Simulation summary

Compound & Symmetry & System & observed & Functional & Remark & Result \\
\hline
BiSn2Te4 & Fdd2 & - & - & r2SCAN+rVV10 & - & DOS(E_F) 0.32 per eV per atom \\
Mo & Im-3m & dilute Sn solute & - & r2SCAN & it replaces Mo & enthalpy of solution from the pure element 0.60 eV; E_sol at the solubility limit 0.60 eV; solute-induced volume change 3.9 Å³ per solute atom; strongest solute–vacancy binding energy among neighboring sites 0.59 eV \\
Mg2CrO2(BO3) & Pbam & - & - & r2SCAN+U & - & pressure derivative of the band gap 9.6 meV/GPa; calculated volume deformation potential of the band gap a_V -1.67 eV; calculated logarithmic volume derivative of the minimum direct bandgap -2.23 eV; d ln μ/d ln V of the magnetic moment μ 0.20; B 173 GPa \\
Ca2InRhO6 & P21/c & - & - & r2SCAN & - & G 68.3 GPa; E 179 GPa; Poisson's ratio ν 0.31; crystal density 5.39 g/cm^3; B 157 GPa; universal anisotropy index A^U 0.12 \\
TaHTe2 & R3m & - & - & r2SCAN+rVV10 & - & calculated bandgap energy 1.5 eV \\
Ag3ZrF8 & Pm-3m & - & - & HSE06 & - & maximum absolute site-projected moment within Ag spheres 0.26 μB \\
LiCa4Ga3N6 & Im-3m & - & - & LDA & - & mean atomic volume 15 Å³ per atom \\
perovskite LiEuH3 & - & - & - & r2SCAN & - & G 52.5 GPa; E 116 GPa; Poisson's ratio ν 0.10; crystal density 5.22 g/cm^3; B 48.7 GPa; universal anisotropy index A^U 0.00 \\
V4CAs2 & Pbam & - & - & r2SCAN & - & worst-axis resistivity scaling figure of merit ρ_0 × λ 55.0 ×10⁻¹⁶ Ω m² \\
FeNi2 & I4/mmm & - & FeNi2 (alloy, Fm-3m): saturation moment per atom = 1.444 μB (2 K, SQUID) & WC & - & net magnetization 1.2 μ_B/atom \\
AlSi31C28N4 & P-43m & - & - & r2SCAN & - & crystal density 3.28 g/cm^3; cohesive energy E_c 6.31 eV atom⁻¹; electronic DOS g(E_F) 0.076 per eV per atom \\
Rb2AgAuBr6 & I4/mmm & - & - & r2SCAN+rVV10 & - & electron effective mass 0.32 mₑ \\
CuAl2Ga3O8 & R3m & - & - & r2SCAN & - & mean atomic volume 10 Å³ per atom \\
BiPdSe & F-43m & - & - & r2SCAN & - & formation energy from the elements -0.2 eV atom⁻¹ \\
NaLiSc2Te4 & I-4 & - & - & HSE06+BSE & - & lowest direct exciton binding energy 0.687 eV; lowest bright exciton energy 2.283 eV \\
Na3MnZr2Se6 & C2/m & - & - & r2SCAN & - & formation energy from the elements -1.4 eV atom⁻¹ \\
CdZn(CN2)2 & I212121 & - & - & r2SCAN+rVV10 & - & crystal density 3.68 g/cm^3; formation energy with respect to competing phases 41 meV atom⁻¹; cohesive energy E_c 4.77 eV atom⁻¹ \\
rocksalt ScN & - & Sc(i) defect, growth conditions giving the lowest defect formation energy & - & r2SCAN with HSE06 band edges & further charges may be stable & formation energy (charge +3, Fermi level at VBM) 3.62 eV; formation energy (charge +2, Fermi level at VBM) 4.52 eV; formation energy (charge +1, Fermi level at VBM) 5.43 eV; formation energy (charge 0, Fermi level at VBM) 6.35 eV \\
Cs4TlPu3O12 & C2/m & - & - & HSE06 & - & calculated bandgap energy 2.1 eV \\
R-Nb2O5 & - & holes in the valence band & - & r2SCAN + spin-orbit coupling & - & max. power factor/τ (T = 300 K) 15 ×10¹⁰ W/(m K² s); max. power factor/τ (T = 600 K) 37 ×10¹⁰ W/(m K² s); max. power factor/τ (T = 900 K) 53 ×10¹⁰ W/(m K² s) \\
CaYAgAl & F-43m & - & - & r2SCAN & - & λ_dip (reflectance) 570 nm; dip reflectance 41 % \\
CsTmS2 & R-3m & - & - & r2SCAN+rVV10 & - & bulk elastic modulus 50 GPa \\
Sr2Pt4GaAl3 & P-4m2 & - & - & r2SCAN & - & electron occupation of the 5d subshell per platinum atom 9.2; barycentre of the filled part of the Pt 5d band referenced to the Fermi energy -3.71 eV; electron occupation of the 4s subshell per gallium atom 1.3; barycentre of the filled part of the Ga 4s band referenced to the Fermi energy -6.61 eV; electron occupation of the 4p subshell per gallium atom 2.3; barycentre of the filled part of the Ga 4p band referenced to the Fermi energy -3.40 eV \\
SrBiGaO5 & C2/c & - & - & r2SCAN + spin-orbit coupling & - & n_i(900 K) 7.3e+15 cm⁻³ \\